Computed values

1. ordered W0.5Mo0.5Ru in P4/mmm, no. 123: SevenNet-l3i5 (machine-learned potential) volume per atom 15.0 A^3/atom
2. Mg3Pd4Zn in I4/mmm: DFT (r2SCAN) volume per atom 15.2 A^3/atom
3. Ga3Bi5 in P-3m1: r2SCAN+rVV10 volume per atom 32.4 A^3/atom
4. FeAl intermetallic in P4/mmm, no. 123: DFT (r2SCAN) volume per atom 12.6 A^3/atom [experimental value: FeAl (Pm-3m): volume = 12.32 Å³/atom (diffraction)]
5. SnBr2I2 in C2/c, no. 15, at 3 GPa: r2SCAN+D3(BJ) volume per atom 33.7 A^3/atom
6. Y3Fe3Bi intermetallic in P6_3/m, no. 176: DFT (r2SCAN) volume per atom 23.1 A^3/atom
7. Ce2LaO4I in P4/mmm, no. 123: r2SCAN+U volume per atom 20.7 A^3/atom
8. SnZrSe2Te2 in P-3m1, no. 164: rev-vdW-DF2 volume per atom 28.9 A^3/atom
9. AlHf4C2Te in P-6m2, no. 187: DFT (r2SCAN) volume per atom 17.1 A^3/atom
10. Tm2Cu2Hg intermetallic in P4/mbm, no. 127: DFT (r2SCAN) volume per atom 19.6 A^3/atom
11. WCs3SbTe3 in Pnma, no. 62: r2SCAN+rVV10 volume per atom 44.9 A^3/atom
12. Ce2RbSbS8 in Cm, no. 8: r2SCAN+rVV10 volume per atom 25.9 A^3/atom